DFT results

crystal  symmetry  functional  result  experiment
KCu2OsBr8  P-1  r²SCAN+rVV10  formation energy relative to the convex hull 58 meV per atom; cohesive energy of the solid 3.04 eV per atom; volumetric mass density 4.74 g/cm3; formation energy with SOC -0.567 eV per atom  -
SnZnCu2S4  I-42m  r2SCAN  bulk modulus B0 77 GPa  SnZnCu2S4 (ordered kesterite, I-4): bulk modulus 74 GPa (300 K, high-pressure powder XRD)